Mg(0001) on MgF2(101) (rutile structure) by r2SCAN+rVV10 → interfacial separation 2.09 angstrom
orthorhombic Pu$_{3}$Co [Cmcm, orthorhombic], without spin polarization by DFT-r2SCAN → E$_{form}$ 0.80 eV per atom
Cd2OS [I-42d] by r2SCAN+rVV10 → E$_{form}$ -0.96 eV per atom
CsCdScSeS2 [Cmc21] by DFT-HSE06 → theoretical minimum vertical gap between the valence and conduction bands 3.12 eV, density ρ 4.25 g/cc
hexagonal-diamond Ge [P63/mmc] by MACE-MPA-0+D3(BJ) (machine-learned potential) (remark: without LO-TO splitting) → top zone-centre optical mode 285 cm⁻¹ [expt.: highest zone-centre phonon 299 cm⁻¹ (4-layer polytype, powder, Raman)]
PbMg2ZnTe4 [Pmm2] by PET-OMat-S (machine-learned potential) (remark: doubtful: the cell is unstable against strain in DFT) → Hill-averaged shear modulus G$_{H}$ 6.25 GPa, Young's modulus (Voigt–Reuss–Hill average) 17.58 GPa, VRH Poisson's ratio 0.407, aggregate compressional wave velocity V$_{P}$ 2.888 km s⁻¹, transverse elastic wave velocity in the polycrystal 1.145 km s⁻¹, Debye temperature from elastic constants 116.7 K
CuSiO3 [Pmma] by r2SCAN+U+rVV10 → elastic shear modulus 32 GPa, Young modulus 82 GPa
SrRuPdSn2 [P4/nmm], 99Ru Mössbauer spectrum by DFT-r2SCAN → δ(Ru) relative to metallic Ru -0.60 mm/s, Ru Mössbauer quadrupole coupling constant e²qQ 0.42 mm/s, ruthenium electric field gradient (V$_{zz}$) 5.47 ×10²¹ V/m², η$_{Q}$(Ru) 0.00
tetragonal CdCoOS [P4/nmm, tetragonal], (101) surface, 10.2 Å thick by DFT-r2SCAN → net magnetization 0.75 μ_B/atom
tetragonal LiCmMo$_{2}$O$_{8}$ [I$\bar{4}$, tetragonal] by DFT-r2SCAN → net magnetisation 0.00 μB per formula unit
RhTe$_{2}$–GaTe monolayer interface by r2SCAN+rVV10 → unrelaxed W$_{sep}$ 0.285 J/m2, interfacial spacing 3.47 angstrom, work function Φ of the contact 5.19 eV, vacuum-level shift ΔE$_{vac}$ upon sheet adsorption -0.658 eV
SrAgSF [P4/nmm], (102) surface by r2SCAN+rVV10 → surface energy σ 0.72 J/m2
tetragonal Ba$_{2}$CaWO$_{6}$(001) covered by rhombohedral GeTe(11$\bar{2}$0), coincidence cell 3 by r2SCAN+rVV10 → W$_{sep}$ 1.00 J/m2, shortest interatomic distance across the interface 1.83 angstrom, interface dipole Δ 3.27 eV
tetragonal Ca$_{2}$Au$_{4}$Zn$_{3}$Ge [P$\bar{4}$m2, tetragonal] by DFT-r2SCAN → germanium 4p occupation number per atom 3.6, normalized first moment of the occupied Ge 4p projected density of states about E$_{F}$ -3.27 eV
tetragonal Hf$_{4}$RhZn [P4/mmm, tetragonal], under biaxial strain of +2% in the (001) plane by DFT-HSE06 → lowest ω$_{opt}$(Γ) (< 0 if imaginary) 57.56 cm⁻¹
KVTeO6 [P-31c] by r2SCAN shifted to the HSE06 gap → n$_{∞}$ 2.01, optical permittivity ε$_{opt}$ 4.03, index of refraction at 589 nm 2.10, long-wavelength birefringence 0.187, Δn(589 nm) 0.224, reciprocal dispersive power 13
hexagonal Y$_{3}$Mg$_{3}$PdCuZn [P$\bar{6}$, hexagonal] by DFT-r2SCAN → temperature coefficient of resistivity at 300 K 0.35 % per K, ρ(77 K) 7.3 μΩ-cm, 300 K resistivity of a 8 nm line along the most conductive of the three axes 31 μΩ-cm, current-weighted electron mean free path at 300 K 4.6 nm, Drude relaxation time at 300 K 9.0 fs, κ$_{e}$ (Wiedemann–Franz, 300 K) 19 W m-1 K-1
Lu2NiTiO6 [R-3] by r2SCAN+U → volume 11.4 A^3/atom
monoclinic In$_{3}$Al$_{2}$PSb$_{4}$ [Cm, monoclinic] by DFT-PBEsol → lowest ω$_{opt}$(Γ) (< 0 if imaginary) 35.10 cm⁻¹
orthorhombic Na$_{2}$FeO$_{4}$ [Cmcm, orthorhombic] by r2SCAN+U → AFM–PM transition temperature T$_{N}$ 12 K, mean-field transition temperature T$_{MF}$ 19 K, Weiss temperature -4.5 K, magnon energy bandwidth 7.8 meV, fastest spin-wave speed 2.1 km s⁻¹, smallest spin wave velocity 0.54 km s⁻¹
CuAl [I41/amd] by DFT-r2SCAN → Bader partial charge averaged over Cu sites -0.91 e, Bader partial charge averaged over Al sites 0.91 e
orthorhombic Mg$_{3}$Cu$_{3}$Ga$_{8}$ [Immm, orthorhombic], interstitial H atom (H$_{i}$) by DFT-r2SCAN → binding energy E$_{b}$ of one inserted H atom -0.63 eV, volume occupied by a single inserted H atom 5.7 Å³, H-induced change in net cell magnetic moment (one atom added) 0.00 μ_B
monoclinic Cs$_{3}$LaNp$_{2}$Te$_{6}$ [C2/m, monoclinic] by r2SCAN+rVV10 → energy above the convex hull 0.0 meV atom⁻¹, atomisation energy per atom 4.17 eV per atom, density ρ 5.90 g/cc, DFT+SOC formation energy -1.509 eV per atom
rhombohedral Y$_{6}$IrO$_{12}$ [R$\bar{3}$, rhombohedral] by DFT-r2SCAN → a-axis length 9.763 angstrom, cell length c 9.331 angstrom, density ρ 5.935 g/cc, average nearest-neighbor distance ⟨d$_{NN}$⟩ 2.102 angstrom
P-4m2 Si3Ge(110) [diamond structure (100)] on I4mm Pb2ZrTiO6(100) [perovskite (110)], fit 2 by r2SCAN+rVV10 → shortest interatomic distance across the interface 1.63 angstrom
orthorhombic Y$_{3}$Au$_{2}$Zn$_{2}$Si$_{4}$ [Immm, orthorhombic] by DFT-r2SCAN → yttrium 4d occupation number per atom 2.3, normalized first moment of the occupied Y 4d projected density of states about E$_{F}$ -2.48 eV, gold 5d occupation number per atom 9.6, normalized first moment of the occupied Au 5d projected density of states about E$_{F}$ -5.73 eV, zinc 3d occupation number per atom 9.9, normalized first moment of the occupied Zn 3d projected density of states about E$_{F}$ -7.97 eV
orthorhombic ZnSiN$_{2}$ by r2SCAN+rVV10 → bulk modulus K 221 GPa
monoclinic Ta$_{12}$MoO$_{33}$ [C2, monoclinic], neutral O vacancy (VO), Wyckoff position 2b (0, -0.0, 0.5), in the O-rich limit by DFT-r2SCAN → ΔE$_{f}$ without atomic relaxation 6.99 eV
monoclinic CaFeSi$_{2}$O$_{6}$ [C2/c, monoclinic], Fe 2p core-level photoemission, reference: LaFePO, in space group 129 by DFT-r2SCAN → initial-state contribution to the binding energy shift 0.38 eV
tetragonal TaMoVCrC$_{2}$ [P4mm, tetragonal], +2% uniaxial deformation along [110], cell otherwise fixed by DFT-PBEsol → density of states within about 0.2 eV of the Fermi energy 0.530 states/eV per atom, E$_{strained}$ − E$_{unstrained}$ 8.408 meV atom⁻¹, uniaxial stress (tension positive) 11.73 GPa
monoclinic HgGa$_{2}$Cl$_{8}$ [C2/m, monoclinic] by r2SCAN + spin-orbit coupling → magnitude of the valence-band spin splitting 0.00 meV, VB spin-splitting coefficient α 0.00 eV Å, magnitude of the conduction-band spin splitting 0.00 meV, spin-splitting coefficient α$_{CB}$ 0.00 eV Å
cubic Na$_{16}$In$_{4}$GeTe$_{12}$ [I23, cubic] by DFT-HSE06 → optical permittivity ε$_{opt}$ 5.83, lowest optical phonon frequency at Γ 30 cm⁻¹, highest zone-centre vibrational frequency including the LO shift 233 cm⁻¹